First-principles data

compound  space group  case  method  remark  result  lab value
Mg4ZnO5  C2/m  at 300 K  r2SCAN  -  lattice thermal conductivity 16 W m⁻¹ K⁻¹; κ_lat without phonon-isotope scattering 17 W m⁻¹ K⁻¹; phonon thermal conductivity for a grain size of 100 nm 9.4 W m⁻¹ K⁻¹; phonon thermal diffusivity D_ph 4.8 mm²/s; C_V/V 3.36 MJ/(m³ K); C_v-weighted anharmonic phonon linewidth as % of frequency 1.4  -
monoclinic Ca₇CuPt₂O₁₂  C2  -  r2SCAN  -  mean Bader basin volume V_Bader of Ca 11.7 Å3; mean Bader basin volume V_Bader of Cu 11.1 Å3; mean Bader basin volume V_Bader of Pt 11.8 Å3; mean Bader basin volume V_Bader of O 13.3 Å3  -
orthorhombic Mg₅FeRh₆  Immm  -  r2SCAN  -  Fe-site V_zz -0.60 ×10²¹ V/m²; EFG asymmetry (Fe) 0.80  -
tetragonal Ir₂VAl  P4/mmm  -  r2SCAN  -  formation energy -0.81 eV/atom  -
monoclinic IrRh₅Al₈  P2/m  (001)-plane biaxial strain: +1.5%  SCAN  -  electronic DOS in a window of about ±0.4 eV centered on the Fermi energy 0.413 states/eV per atom  -
hexagonal yttrium disilicide  P6/mmm  uniaxial [0001] strain of -0.8%  PET-MAD-S 1.6 (machine-learned potential)  -  volume 19.1 Å³/atom  unstrained YSi2 (P6/mmm): volume 17.53 Å³/atom (diffraction)
triclinic TiSeSN₃Cl₂  P1̄  -  r²SCAN+rVV10  -  formation energy -0.51 eV/atom  -
wurtzite beryllium monosulfide  -  n-type carriers  HSE06 + spin-orbit coupling  -  thermoelectric power (TEP) at 300 K with doping of 1e+18 per cubic centimetre -440 μV K⁻¹; thermoelectric power (TEP) at 300 K with doping of 1e+19 per cubic centimetre -247 μV K⁻¹; thermoelectric power (TEP) at 300 K with doping of 1e+20 per cubic centimetre -88 μV K⁻¹; thermoelectric power (TEP) at 300 K with doping of 1e+21 per cubic centimetre -63 μV K⁻¹  -
BeS(110) (F4̄3m) grown on Ba₂BiSbO₆(112̄0) (R3̄)  -  -  r²SCAN+rVV10  -  work per unit area to separate the interface into two free surfaces 1.66 J m⁻²; minimum atom–atom distance between film and substrate 1.56 Å; interfacial dipole 2.03 eV  -
orthorhombic Ag₂PdO₂  Immm  (010)-plane biaxial strain: +1%  r2SCAN  -  volume 13.8 Å³/atom  unstrained Ag2PdO2 (Immm): volume 13.56 Å³/atom (diffraction)
orthorhombic CaNb₂O₄  Cmm2  temperature: 1200  PET-MAD  -  maximum minus minimum axial CTE (300–1200 K, uMLIP MD) 3.6 ×10⁻⁶ K⁻¹  -
AgAuNb2S4  P-3m1  -  r2SCAN  -  density of states at the Fermi level with spin-orbit coupling 0.06 per eV per atom  -
triclinic MgVSiO₅  P1  -  HSE06  -  calculated E_g (direct) 2.94 eV  -
orthorhombic Ba₂Ge₂Se₅  Pnma  -  r²SCAN+rVV10 shifted to the HSE06 gap  -  calculated absorption edge offset above E_g 0.07 eV; direct absorption edge (α = 10 μm⁻¹) 2.38 eV; α at 589 nm (direct transitions only) 2.1 per μm; ideal solar cell efficiency for a 0.5 μm thick absorber with direct absorption only 20.0 %  -
monoclinic BaYF₅  C2/c  (010) surface plane, terminated by 2 F, with Ba beneath  r2SCAN  -  perpendicular relaxation of the outermost fluorine atoms away from the slab's central plane -0.08 Å  -
YbB2O4Cl  P-1  -  r2SCAN  -  μ_0M 0.12 T  -
HfMnAs2  P-6m2  -  r2SCAN  -  volume 18.9 Å³/atom  -
monoclinic CePuO₅  C2/c  -  r2SCAN  -  hole mass 8° off the c-axis 2.8 m0; hole effective mass along the b axis 3.0 m0; hole effective mass at 8° from the normal to the bc plane 11 m0  -
Ti8CoAg3  P4/mmm  -  r²SCAN + spin-orbit coupling  -  μ_orb of Co (spins ∥ c) 0.034 μB  -
monoclinic magnesium silicon arsenide  Cm  -  PET-MAD-S 1.6 (machine-learned potential)  -  volume 23.6 Å³/atom  -
tetragonal Sr₂PdCu₄Ge₃  P4̄m2  -  r2SCAN  -  Sr-site V_zz 0.70 ×10²¹ V/m²; EFG asymmetry (Sr) 0.87; magnitude of e²qQ/h at the Sr site 5.15 MHz; highest pure quadrupole resonance frequency of strontium 0.804 MHz; Pd-site V_zz 5.42 ×10²¹ V/m²; EFG asymmetry (Pd) 0.00  -
AuVCl6  R-3  -  r²SCAN+U+rVV10  -  formation energy -0.90 eV/atom  -
orthorhombic Sr₃InP₃  Pnma  holes  r²SCAN + spin-orbit coupling  The undoped crystal's own electrons and holes change the coefficient by 10 μV/K or more up to 10¹⁸ per cm³ at 900 K, and the second set's often at heavier doping and lower temperature too. Those values hang on the gap, and on giving electrons and holes the same relaxation time. r2SCAN usually makes a gap too narrow. HSE06 gives these bands a gap of 1.42 eV  thermoelectric power (TEP) at 600 K with doping of 1e+18 per cubic centimetre 582 μV K⁻¹; thermoelectric power (TEP) at 600 K with doping of 1e+19 per cubic centimetre 385 μV K⁻¹; thermoelectric power (TEP) at 600 K with doping of 1e+20 per cubic centimetre 205 μV K⁻¹; thermoelectric power (TEP) at 600 K with doping of 1e+21 per cubic centimetre 95 μV K⁻¹  -
rhombohedral GaGeS  R3̄m  n-type carriers  HSE06 + spin-orbit coupling  -  thermoelectric power (TEP) at 900 K with doping of 1e+18 per cubic centimetre -354 μV K⁻¹; thermoelectric power (TEP) at 900 K with doping of 1e+19 per cubic centimetre -242 μV K⁻¹; thermoelectric power (TEP) at 900 K with doping of 1e+20 per cubic centimetre -119 μV K⁻¹  -